Crystal  Space group  Case  Theory  Remark  Result  experimental value
PrRuGe  P4/nmm, tetragonal  -  r²SCAN  -  Pr 5d partial density of states at the Fermi level per eV per Pr atom 1.02; Ru 4d partial density of states at the Fermi level per eV per Ru atom 0.67; Ge 4s partial density of states at the Fermi level per eV per Ge atom 0.010; Ge 4p partial density of states at the Fermi level per eV per Ge atom 0.34  -
Hf3GaC2  P63/mmc, hexagonal  -  r²SCAN  -  maximum phonon wavenumber 663 cm^-1; DOS-weighted average phonon frequency ωav 291 cm^-1; first-moment Debye temperature 558 K; largest phonon band gap 248 cm^-1; zero-point vibrational energy (ZPVE) 54.1 meV/atom; specific heat capacity at constant volume cV (T = 298 K) 0.194 kJ/(kg K)  -
TaCr2  Fd-3m, cubic  -  r²SCAN  without LO-TO splitting  highest optical phonon frequency at Γ 416 cm^-1  -
Sc5TiAl6  Immm, orthorhombic  -  r²SCAN  -  g(EF) 0.44 per eV per atom  -
CuInSeS  I212121, orthorhombic  -  r2SCAN+rVV10  -  LTC in the direction of easiest heat flow at room temperature from the phonon Boltzmann equation at the r2SCAN level 7.03 W m-1 K-1  -
MgSc3CrZr3N8  Pmmm, orthorhombic  -  r²SCAN  -  minimum principal-axis plasma energy ħω_p,min 3.37 eV; second-largest principal plasma energy ħω_p as a fraction of the largest 0.94; solar absorptivity of a planar surface 57 %; T_vis (daylight, 10 nm thick film) 79 %; −ε′/ε″ (633 nm) 0.00; reflectivity R(λ = 633 nm) 13 %  -
IrNiSi  P42/mmc  -  r²SCAN  -  heat of formation -0.54 eV atom⁻¹  -
monoclinic HfO2  -  Li–Al complex (Li_i–Al_Hf)  r²SCAN  -  (+1/0) charge transition level above the VBM 0.02 eV  -
Bi2Te3  Fmm2  -  r2SCAN + spin-orbit coupling  The undoped crystal's own electrons and holes change the coefficient by 10 μV/K or more up to 10¹⁹ per cm³ at 300 K, up to 10²⁰ at 600 K and up to 10²⁰ at 900 K, and the second set's often at heavier doping and lower temperature too. Those values, of which some even have their sign reversed, hang on the gap, and on giving electrons and holes the same relaxation time. r2SCAN usually makes a gap too narrow. HSE06 gives these bands a gap of 0.17 eV  intrinsic Seebeck coefficient at room temperature with DOS scattering -263 μV K⁻¹; intrinsic Seebeck coefficient at 600 K with DOS scattering -172 μV K⁻¹; intrinsic Seebeck coefficient at 900 K with DOS scattering -136 μV K⁻¹  -
SmCr4Al8  I4/mmm, tetragonal  -  r2SCAN+rVV10  -  {001} Wulff area fraction 2.2 %  -
Rb2MnI5  I4mm, tetragonal  -  r2SCAN + spin-orbit coupling  -  μ_orb of Mn (spins ∥ c) 0.049 μB  -
Zr3CoIr  C2/m  -  r²SCAN  -  local magnetic moment on Co 0.51 μB  -
CeAsO3  P21/c, monoclinic  -  r2SCAN+U shifted to the HSE06 gap  -  optical absorption edge at 1 μm⁻¹ (direct transitions only) 4.00 eV; theoretical optical absorption onset relative to Eg 0.17 eV; optical absorption edge at 10 μm⁻¹ (direct transitions only) 6.07 eV; α at 589 nm (direct transitions only) 0.00 per μm; ideal solar cell efficiency for a 0.5 μm thick absorber with direct absorption only 0.0 %  -
SrAuGa2Al  Imm2, orthorhombic  -  r²SCAN  -  unsigned quadrupole coupling constant (QCC) of Al 6.43 MHz; highest nuclear quadrupole resonance frequency of aluminum 1.85 MHz  -
C10H10Br4Cl2N2O2U  P-1, triclinic  -  r2SCAN+rVV10  -  volume per atom 15.1 Å^3/atom  volume 15.84 Å³/atom (293 K, diffraction)
C6H8N2S4  P21/c, monoclinic  -  r2SCAN+rVV10  -  effective mass mn* for electrons 19° away from the a axis 1.6 m0; electron m* (∥ b) 1.8 m0; electron effective mass at 19° from the normal to the ab plane 2.9 m0  -
t-ZrO2(001)/orthorhombic perovskite SrRuO3(101)  -  -  r2SCAN+rVV10  an idealized interface; this method failed its lab check  inverse interface capacitance 1/Ci (ions frozen) 1.4 m²/F; clamped-ion EOT penalty 0.5 Å  -
monoclinic SrCrO4  -  free carriers (electrons)  HSE06 + spin-orbit coupling  The electrons are so heavy that they may hop rather than move in bands, which the calculation assumes  Seebeck coefficient (1e+18 cm⁻³ doping, 300 K) -802 μV K⁻¹; Seebeck coefficient (1e+19 cm⁻³ doping, 300 K) -604 μV K⁻¹; Seebeck coefficient (1e+20 cm⁻³ doping, 300 K) -406 μV K⁻¹; Seebeck coefficient (1e+21 cm⁻³ doping, 300 K) -210 μV K⁻¹  -
Bi12CoO20  I23  -  r2SCAN+U  -  energy above hull (E_hull) 14 meV/atom; ρ_calc 9.06 g/cm³; formation energy per atom including spin-orbit coupling -1.181 eV atom⁻¹  -
InRhBr6  C2, monoclinic  ultrathin sheet, 2L  vdW-DF-cx  -  cleaving energy 0.24 J m-2  -
Rb2Pd3S4  Fmmm, orthorhombic  at 300 kelvin  r²SCAN  -  median speed of heat-carrying phonons along the highest-κ direction 1.5 km/s; median phonon lifetime (heat-carrying modes, κ_max direction) 5.5 ps  -
SrTi4O9  Pmmn, orthorhombic  -  r²SCAN  -  ρ_calc 4.05 g/cm³; energy relative to competing phases 35 meV/atom; cohesive energy per atom 6.63 eV atom⁻¹  -
CdZn4Se2Te3  R3m  -  PET-OMat-S (machine-learned potential)  -  minimum optical phonon frequency ω_min at the Γ point (imaginary modes negative) 25.72 cm^-1  -
AgZnAl  Imm2, orthorhombic  -  r²SCAN  -  plasma frequency 7.52 eV; √⟨v_F²⟩ 13.1 ×10⁵ m/s; ρλ 11.8 ×10⁻¹⁶ Ω m²; lowest plasma frequency ωp 5.07 eV; max. plasma freq. 8.52 eV; best-axis ρλ 9.48 ×10⁻¹⁶ Ω m²  -